{"formula": "Ba2Cd2Au4ZnAg", "sg": "C222", "xc": "MACE-MPA-0 (machine-learned potential)", "polycrystalline transverse sound velocity [km/s]": 1.255, "θD from the mean sound velocity [K]": 142.8}
{"formula": "AlInSi2O7", "sg": "C2", "xc": "PBEsol", "polycrystalline transverse sound velocity [km/s]": 3.973, "θD from the mean sound velocity [K]": 601.5}
{"formula": "SrZnSb", "sg": "C2/m", "xc": "LDA", "polycrystalline transverse sound velocity [km/s]": 1.859, "θD from the mean sound velocity [K]": 206.6}
{"formula": "Ta2CrMnCo2", "sg": "C2/m", "xc": "SevenNet-0 (machine-learned potential)", "polycrystalline transverse sound velocity [km/s]": 1.929, "θD from the mean sound velocity [K]": 275.2}
{"formula": "Ti2PtSiGe", "sg": "Immm", "xc": "PET-OMat-S (machine-learned potential)", "polycrystalline transverse sound velocity [km/s]": 3.057, "θD from the mean sound velocity [K]": 406.9}
{"formula": "RuAl2", "sg": "Cmcm", "xc": "HSE06", "polycrystalline transverse sound velocity [km/s]": 3.969, "θD from the mean sound velocity [K]": 550.3, "experimental value": "RuAl2 (orthorhombic TiSi2 type, Fddd): Debye temperature = 520 K (ceramic, from elastic constants, ultrasonic pulse echo)"}
{"formula": "KSbS", "sg": "P21/m", "xc": "PBEsol", "polycrystalline transverse sound velocity [km/s]": 1.222, "θD from the mean sound velocity [K]": 126.0}
{"formula": "Si2Ge3C", "sg": "Cm", "xc": "PBEsol", "polycrystalline transverse sound velocity [km/s]": 3.824, "θD from the mean sound velocity [K]": 487.4}